| crystal | symmetry | case | theory | average volume per atom [Å3/atom] | measured |
|---|---|---|---|---|---|
| Cr3WSb8 | P422, #89 | (110) in-plane biaxial strain of -2.4% | DFT-HSE06 | 21 | - |
| Au2CS3 | P2_1/m, #11 | - | HSE06+D3(BJ) | 20 | - |
| cubic cadmium sulfide | F-43m, #216 | - | DFT-r2SCAN | 25 | volume 24.81 Å³/atom (diffraction) |
| KNb2Cl11 | P-1, #2 | - | r²SCAN+rVV10 | 26 | - |